Computed values

Calculations on amorphous Sn51Ga27Si12Zn10 oxide with r²SCAN+rVV10 (remark: a learned potential made the glass) yield a material density of 5.70 g/cm^3. With DFT (r2SCAN), we obtain for Sc3MnIn3Ge2 (space group P-62m) a maximum integrated spin magnetization within an atomic sphere of 3.35 Bohr magnetons. Calculations on Sn4RhS8 (space group R-3m, No. 166) with hybrid DFT (HSE06) yield a largest unsigned sphere-projected magnetic moment among rhodium sites of 0.65 Bohr magnetons. With r²SCAN+U+rVV10, we obtain for MnHgRbBr5 (space group C2/c, No. 15) an EFG V_zz (Rb) of 2.79 ×10²¹ V/m², a rubidium electric field gradient (EFG) asymmetry parameter of 0.59, a magnitude of e²qQ/h at the Rb site of 9.01 MHz, a frequency of the uppermost Rb NQR line of 4.75 MHz, an EFG V_zz (Mn) of -1.25 ×10²¹ V/m² and a manganese electric field gradient (EFG) asymmetry parameter of 0.87. With r²SCAN+rVV10, we obtain for MnS (space group R-3m) a calculated band-gap energy of 1.62 eV. Calculations on Al3NiTa2 (space group P63/mmc, No. 194) with EAM (force field) (remark: doubtful: it relaxed to a cell whose proportions differ from the given one's by over 8%) yield a lowest ω_opt(Γ) (< 0 if imaginary) of -63.64 cm⁻¹. Calculations on TiZrHfTe6 (space group P312, No. 149) with HSE06+D3(BJ) yield a K_0 of 38 GPa. Calculations on L12 Pt3Cr with DFT-LDA yield a density of states within about 0.4 eV of the Fermi energy of 1.065 states/eV per atom, a near-E_F spin polarization of 58.37 %, a highest spin moment of any atom of 2.538 Bohr magnetons, an E_MCA (positive: easy axis, negative: easy plane) of 0.000 meV per atom, a K_u of 0.000 MJ/m³ and an orbital magnetic moment of the most magnetic element of 0.144 Bohr magnetons. Experiment gives Pt3Cr (Pm-3m) an ordered moment of 2.88 μB (for Cr, polarized neutron diffraction). With r²SCAN with HSE06 band edges, we obtain for GaAs(110) with a W2B overlayer (remark: this method failed its lab check) a barrier height Φ_Bn of 0.45 eV and a barrier height Φ_Bp of 0.78 eV. With r²SCAN+rVV10, we obtain for Ag4SbTe2 (space group C2) a N_4d(E_F) of Ag in states/(eV·Ag atom) of 0.062, a N_5s(E_F) of Sb in states/(eV·Sb atom) of 0.018, a N_5p(E_F) of Sb in states/(eV·Sb atom) of 0.48, a N_5s(E_F) of Te in states/(eV·Te atom) of 0.008 and a N_5p(E_F) of Te in states/(eV·Te atom) of 0.49. Calculations on a Li dopant on a Mg site (Li_Mg) in CdMgTe2 (space group Cm, No. 8) (2a (0.25, 0, 0.75)) with DD-RSH-CAM (remark: further charges may be stable) yield a transition level (+1/-1) above E_v of 0.36 eV and a transition level (+1/-1) below E_c of 2.57 eV. Calculations on U3CaRb4O12 (space group Im-3m, No. 229) with r²SCAN shifted to the HSE06 gap yield a photon energy hν at the 10 per micron onset of direct absorption of 4.28 eV, a direct optical absorption coefficient α at λ = 589 nm of 0.00 per μm and a maximum theoretical PV efficiency for a 0.5-micrometer-thick absorber (direct absorption only) of 0.0 %. Calculations on TiNiP (space group P63/mmc) with DFT (PBEsol) yield a lowest ω_opt(Γ) (< 0 if imaginary) of 103.5 cm⁻¹, a phonon-limited in-plane resistivity ρ_ab at 300 K of 84.30 μΩ·cm, a phonon contribution to the c-axis resistivity at 300 K of 59.44 μΩ·cm, an electron-phonon coupling constant λ of 0.971 and an electronic mean free path at T = 300 K of 1.800 nm. Calculations on ZrPbTl2Se4 (space group C2/c, No. 15) with DFT (r2SCAN) yield a formation energy from the elements of -0.98 eV/atom. With r²SCAN+rVV10, we obtain for BaYGaS4 (space group P21/m) an electron band mass of 0.65 m_e. Calculations on cubic CdS(111)A on top of CdAs2(100) with r²SCAN+rVV10 with HSE06 band edges yield a ΔE_v (CdS relative to CdAs2) of -1.26 eV and a ΔE_c (CdS relative to CdAs2) of -0.06 eV.